## Gd3AlO6 (Cmc21)
DFT (r2SCAN) results
remark: without scattering by spins
lattice thermal conductivity along a at 300 K by the Boltzmann equation in r2SCAN: 4.61 W/(m K)
lattice thermal conductivity along b at 300 K by the Boltzmann equation in r2SCAN: 3.63 W/(m K)
lattice thermal conductivity along c at 300 K by the Boltzmann equation in r2SCAN: 5.97 W/(m K)
mean lattice thermal conductivity with one isotope of each element at 300 K by the Boltzmann equation in r2SCAN: 4.76 W/(m K)
lattice thermal conductivity in its best direction at 300 K by the Boltzmann equation in r2SCAN: 5.97 W/(m K)

## BaAu2SiS4 (I222)
r²SCAN+rVV10 results
lattice thermal conductivity along a at 300 K by the Boltzmann equation in r2SCAN: 2.69 W/(m K)
lattice thermal conductivity along b at 300 K by the Boltzmann equation in r2SCAN: 0.73 W/(m K)
lattice thermal conductivity along c at 300 K by the Boltzmann equation in r2SCAN: 1.40 W/(m K)
free path beyond which half of the heat is carried at 300 K by the Boltzmann equation in r2SCAN: 14.0 nm
mean lattice thermal conductivity with one isotope of each element at 300 K by the Boltzmann equation in r2SCAN: 1.62 W/(m K)
share of the heat-carrying phonons' scattering that is by four-phonon collisions at 300 K by the Boltzmann equation in r2SCAN: 13.3 %

## ordered Sn0.1Ge0.5Si0.4 (P21)
DFT (r2SCAN) results
lattice thermal conductivity along a at 300 K by the Boltzmann equation in r2SCAN: 37.74 W/(m K)
lattice thermal conductivity along b at 300 K by the Boltzmann equation in r2SCAN: 36.56 W/(m K)
lattice thermal conductivity along c at 300 K by the Boltzmann equation in r2SCAN: 34.73 W/(m K)
free path beyond which half of the heat is carried at 300 K by the Boltzmann equation in r2SCAN: 655.4 nm
mean lattice thermal conductivity with one isotope of each element at 300 K by the Boltzmann equation in r2SCAN: 41.88 W/(m K)
share of the heat-carrying phonons' scattering that is by four-phonon collisions at 300 K by the Boltzmann equation in r2SCAN: 7.7 %

## Mg2CdSe3 (Cc)
r²SCAN+rVV10 results
lattice thermal conductivity along a at 300 K by the Boltzmann equation in r2SCAN: 5.68 W/(m K)
lattice thermal conductivity along b at 300 K by the Boltzmann equation in r2SCAN: 5.01 W/(m K)
lattice thermal conductivity along c at 300 K by the Boltzmann equation in r2SCAN: 5.50 W/(m K)
free path beyond which half of the heat is carried at 300 K by the Boltzmann equation in r2SCAN: 115.9 nm
mean lattice thermal conductivity with one isotope of each element at 300 K by the Boltzmann equation in r2SCAN: 5.46 W/(m K)
share of the heat-carrying phonons' scattering that is by four-phonon collisions at 300 K by the Boltzmann equation in r2SCAN: 15.6 %

## MgCdTeSe (R3m)
r²SCAN+rVV10 results
lattice thermal conductivity along a at 300 K by the Boltzmann equation in r2SCAN: 7.02 W/(m K)
lattice thermal conductivity along b at 300 K by the Boltzmann equation in r2SCAN: 7.02 W/(m K)
lattice thermal conductivity along c at 300 K by the Boltzmann equation in r2SCAN: 5.61 W/(m K)
free path beyond which half of the heat is carried at 300 K by the Boltzmann equation in r2SCAN: 48.5 nm
mean lattice thermal conductivity with one isotope of each element at 300 K by the Boltzmann equation in r2SCAN: 6.74 W/(m K)
share of the heat-carrying phonons' scattering that is by four-phonon collisions at 300 K by the Boltzmann equation in r2SCAN: 24.3 %

## CsPN2 (C2/c)
DFT (r2SCAN) results
lattice thermal conductivity along a at 300 K by the Boltzmann equation in r2SCAN: 6.08 W/(m K)
lattice thermal conductivity along b at 300 K by the Boltzmann equation in r2SCAN: 0.84 W/(m K)
lattice thermal conductivity along c at 300 K by the Boltzmann equation in r2SCAN: 47.76 W/(m K)
free path beyond which half of the heat is carried at 300 K by the Boltzmann equation in r2SCAN: 26.3 nm
mean lattice thermal conductivity with one isotope of each element at 300 K by the Boltzmann equation in r2SCAN: 16.59 W/(m K)
share of the heat-carrying phonons' scattering that is by four-phonon collisions at 300 K by the Boltzmann equation in r2SCAN: 19.3 %

## Cu2Al2Te3S (C2)
DFT (r2SCAN) results
lattice thermal conductivity along a at 300 K by the Boltzmann equation in r2SCAN: 7.51 W/(m K)
lattice thermal conductivity along b at 300 K by the Boltzmann equation in r2SCAN: 6.26 W/(m K)
lattice thermal conductivity along c at 300 K by the Boltzmann equation in r2SCAN: 6.96 W/(m K)
free path beyond which half of the heat is carried at 300 K by the Boltzmann equation in r2SCAN: 160.5 nm
mean lattice thermal conductivity with one isotope of each element at 300 K by the Boltzmann equation in r2SCAN: 7.05 W/(m K)
share of the heat-carrying phonons' scattering that is by four-phonon collisions at 300 K by the Boltzmann equation in r2SCAN: 12.1 %

## SrGa2Sb2 (P2/m)
DFT (r2SCAN) results
lattice thermal conductivity along a at 300 K by the Boltzmann equation in r2SCAN: 3.61 W/(m K)
lattice thermal conductivity along b at 300 K by the Boltzmann equation in r2SCAN: 4.46 W/(m K)
lattice thermal conductivity along c at 300 K by the Boltzmann equation in r2SCAN: 3.29 W/(m K)
free path beyond which half of the heat is carried at 300 K by the Boltzmann equation in r2SCAN: 29.7 nm
mean lattice thermal conductivity with one isotope of each element at 300 K by the Boltzmann equation in r2SCAN: 3.84 W/(m K)
share of the heat-carrying phonons' scattering that is by four-phonon collisions at 300 K by the Boltzmann equation in r2SCAN: 6.9 %

## chalcopyrite CdSiP2
r²SCAN+rVV10 results
lattice thermal conductivity along a at 300 K by the Boltzmann equation in r2SCAN: 13.20 W/(m K)
lattice thermal conductivity along b at 300 K by the Boltzmann equation in r2SCAN: 13.20 W/(m K)
lattice thermal conductivity along c at 300 K by the Boltzmann equation in r2SCAN: 12.09 W/(m K)
free path beyond which half of the heat is carried at 300 K by the Boltzmann equation in r2SCAN: 377.1 nm
mean lattice thermal conductivity with one isotope of each element at 300 K by the Boltzmann equation in r2SCAN: 13.19 W/(m K)
share of the heat-carrying phonons' scattering that is by four-phonon collisions at 300 K by the Boltzmann equation in r2SCAN: 11.0 %
experimental value: thermal conductivity 13.6 W/(m K) (chalcopyrite, single crystal), thermal conductivity 13.6 W/(m K) (295 K)

## Fe2TiSi (Fm-3m)
DFT (r2SCAN) results
lattice thermal conductivity along a at 300 K by the Boltzmann equation in r2SCAN: 78.58 W/(m K)
lattice thermal conductivity along b at 300 K by the Boltzmann equation in r2SCAN: 78.58 W/(m K)
lattice thermal conductivity along c at 300 K by the Boltzmann equation in r2SCAN: 78.58 W/(m K)
free path beyond which half of the heat is carried at 300 K by the Boltzmann equation in r2SCAN: 55.4 nm
mean lattice thermal conductivity with one isotope of each element at 300 K by the Boltzmann equation in r2SCAN: 99.07 W/(m K)
share of the heat-carrying phonons' scattering that is by four-phonon collisions at 300 K by the Boltzmann equation in r2SCAN: 7.0 %

## K2CuNbSe4 (Fddd)
DFT (r2SCAN) results
lattice thermal conductivity along a at 300 K by the Boltzmann equation in r2SCAN: 0.85 W/(m K)
lattice thermal conductivity along b at 300 K by the Boltzmann equation in r2SCAN: 0.35 W/(m K)
lattice thermal conductivity along c at 300 K by the Boltzmann equation in r2SCAN: 0.26 W/(m K)
free path beyond which half of the heat is carried at 300 K by the Boltzmann equation in r2SCAN: 4.4 nm
mean lattice thermal conductivity with one isotope of each element at 300 K by the Boltzmann equation in r2SCAN: 0.49 W/(m K)
share of the heat-carrying phonons' scattering that is by four-phonon collisions at 300 K by the Boltzmann equation in r2SCAN: 24.0 %

## Be2Si2Sb3P (C2)
DFT (r2SCAN) results
lattice thermal conductivity along a at 300 K by the Boltzmann equation in r2SCAN: 50.12 W/(m K)
lattice thermal conductivity along b at 300 K by the Boltzmann equation in r2SCAN: 52.67 W/(m K)
lattice thermal conductivity along c at 300 K by the Boltzmann equation in r2SCAN: 56.97 W/(m K)
free path beyond which half of the heat is carried at 300 K by the Boltzmann equation in r2SCAN: 523.6 nm
mean lattice thermal conductivity with one isotope of each element at 300 K by the Boltzmann equation in r2SCAN: 55.97 W/(m K)
share of the heat-carrying phonons' scattering that is by four-phonon collisions in r2SCAN at 300 K: 8.74 %

## spinel ZnAl2Se4
DFT (r2SCAN) results
lattice thermal conductivity along a at 300 K by the Boltzmann equation in r2SCAN: 8.15 W/(m K)
lattice thermal conductivity along b at 300 K by the Boltzmann equation in r2SCAN: 8.15 W/(m K)
lattice thermal conductivity along c at 300 K by the Boltzmann equation in r2SCAN: 8.15 W/(m K)
free path beyond which half of the heat is carried at 300 K by the Boltzmann equation in r2SCAN: 77.2 nm
mean lattice thermal conductivity with one isotope of each element at 300 K by the Boltzmann equation in r2SCAN: 8.33 W/(m K)
share of the heat-carrying phonons' scattering that is by four-phonon collisions at 300 K by the Boltzmann equation in r2SCAN: 5.2 %

## CaSc2Se4 (P2/m)
r²SCAN+rVV10 results
lattice thermal conductivity along a at 300 K by the Boltzmann equation in r2SCAN: 6.30 W/(m K)
lattice thermal conductivity along b at 300 K by the Boltzmann equation in r2SCAN: 7.75 W/(m K)
lattice thermal conductivity along c at 300 K by the Boltzmann equation in r2SCAN: 4.15 W/(m K)
free path beyond which half of the heat is carried at 300 K by the Boltzmann equation in r2SCAN: 21.6 nm
mean lattice thermal conductivity with one isotope of each element at 300 K by the Boltzmann equation in r2SCAN: 6.07 W/(m K)
share of the heat-carrying phonons' scattering that is by four-phonon collisions at 300 K by the Boltzmann equation in r2SCAN: 5.4 %

## Be2BO2(BO3) (Ima2)
DFT (r2SCAN) results
lattice thermal conductivity along a at 300 K by the Boltzmann equation in r2SCAN: 9.84 W/(m K)
lattice thermal conductivity along b at 300 K by the Boltzmann equation in r2SCAN: 18.93 W/(m K)
lattice thermal conductivity along c at 300 K by the Boltzmann equation in r2SCAN: 28.47 W/(m K)
free path beyond which half of the heat is carried at 300 K by the Boltzmann equation in r2SCAN: 28.1 nm
mean lattice thermal conductivity with one isotope of each element at 300 K by the Boltzmann equation in r2SCAN: 19.35 W/(m K)
share of the heat-carrying phonons' scattering that is by four-phonon collisions at 300 K by the Boltzmann equation in r2SCAN: 12.0 %

## K2PdS2 (Immm)
DFT (r2SCAN) results
lattice thermal conductivity along a at 300 K by the Boltzmann equation in r2SCAN: 7.05 W/(m K)
lattice thermal conductivity along b at 300 K by the Boltzmann equation in r2SCAN: 1.95 W/(m K)
lattice thermal conductivity along c at 300 K by the Boltzmann equation in r2SCAN: 1.90 W/(m K)
free path beyond which half of the heat is carried at 300 K by the Boltzmann equation in r2SCAN: 14.5 nm
mean lattice thermal conductivity with one isotope of each element at 300 K by the Boltzmann equation in r2SCAN: 3.69 W/(m K)
share of the heat-carrying phonons' scattering that is by four-phonon collisions at 300 K by the Boltzmann equation in r2SCAN: 14.2 %